Calculated properties

compound & symmetry & case & theory & remark & result & experimental value \\
\hline
Cl6 Nb1 Rb1 & R$\bar{3}$ & - & r2SCAN+rVV10 & - & net moment 0.00 μB per atom & - \\
Cu1 Na4 Ni1 S4 & P$\bar{1}$ & - & r2SCAN & - & volume 19.9 Å³ per atom & - \\
Ir2 Os2 Pt1 & R$\bar{3}$m & - & PBEsol & - & net moment 0.00 μB per atom & - \\
Ge1 Si1 Ti2 (010) & C2/m & t$_{film}$ = 7.3 Å & r2SCAN & - & work function 4.16 eV & - \\
CsBaSb & Pnma & - & r2SCAN & - & electronic permittivity by r2SCAN 6.37 & - \\
As1 Rh1 & Pnma & - & PBEsol, at 300 K with vibrations & - & volume at 300 K with vibrations by PBEsol 15.45 Å³ per atom & volume = 15.09 Å³/atom (diffraction) \\
Al1 N2 Sc1 & R$\bar{3}$m & - & PET-OMAD-S (machine-learned potential) & without LO-TO splitting & top optical phonon 675 cm⁻¹ & - \\
C1 Mo1 Si1 W1 & P3m1 & - & PET-MAD-S 1.6 (machine-learned potential) & - & elastic constant C44 184.4 GPa; Poisson's ratio (Hill average) 0.274; longitudinal speed of sound in a polycrystal 6.463 km/s; transverse speed of sound in a polycrystal 3.605 km/s; elastic Debye temperature 515.0 K & - \\
Sr5Cu2F12 & P4/mmm & - & r2SCAN+rVV10 & - & net moment 0.00 μB per atom & - \\
Al3 Pt2 Ru1 Th3 & P$\bar{6}$2m & - & r2SCAN & - & density 11.12 g/cm³; cohesive energy 6.13 eV/atom; states at Fermi level 0.642 per eV per atom & - \\
bcc Nb & - & - & revPBE & - & theoretical band gap 0.00 eV & band gap = 0 eV (a metal, no gap) \\
Mg3 O12 Pd5 & Immm & - & r2SCAN & - & net moment 0.00 μB per atom & - \\
perovskite Mn$_{2}$CrSbO$_{6}$ & - & - & r2SCAN+U & - & largest atomic moment 4.21 μB; magnetisation 0.00 T; lead of parallel spins over the best other order -20 meV per magnetic atom & ordered moment = 4.8 μB (for Mn, 2 K, neutron powder diffraction) \\
B3 AlP & - & +1% isotropic strain within the (001) plane & revPBE+D3 & doubtful: the result may have an error that comes from the set-up or the analysis & mean electron mass 0.35 electron masses & - \\
B2 Co2 La1 & I4/mmm & - & PET-OMat-S (machine-learned potential) & - & volume 13.2 Å³ per atom & - \\
WRuRhAl & P4mm & - & r2SCAN+rVV10 & - & density of states within about 0.2 eV of the Fermi level 0.577 states/eV per atom; mean Fermi velocity 5.367 10⁵ m/s & - \\
BaLaTi2O6 & P4/mmm & - & PBE & - & volume 12.7 Å³ per atom & - \\
Co1 Si8 W3 & Immm & - & PET-OMat-S (machine-learned potential) & - & lowest optical phonon at the zone centre (negative if imaginary) -57.60 cm⁻¹ & - \\
O1 Zn1 & F$\bar{4}$3m & P = 10 GPa & PBEsol on HSE06 bands + spin-orbit coupling & - & electron mobility at 300 K (mean over directions) 222.4 cm²/(V s) & O1 Zn1 (zincite, P63mc) at ambient pressure: electron mobility = 200 cm²/(V s) (lattice mobility) \\
H2 Li2 Pt1 & I4/mmm & - & r2SCAN & - & energy of formation -0.55 eV per atom & - \\
SrHgF4 & I41/amd & - & HSE06 & - & theoretical least direct gap 4.43 eV & - \\
F6 Hg1 Th1 & P$\bar{6}$m2 & - & r2SCAN & - & volume 13.1 Å³ per atom & - \\
fluorite CdF$_{2}$ & - & +2.4% isotropic strain within the (001) plane & r2SCAN & - & density 6.149 g/cm³; mean distance to the nearest neighbour 2.364 Å; shortest distance from F to its first shell of neighbours 2.364 Å; longest distance from F to its first shell of neighbours 2.364 Å; strain normal to the (001) plane -1.790 % & unstrained CdF2 (Fm-3m): density = 6.33 g/cm³ (298 K) \\
Ca3Ag3TlP2 & P-62m & - & PBEsol & - & volume 20.7 Å³ per atom & - \\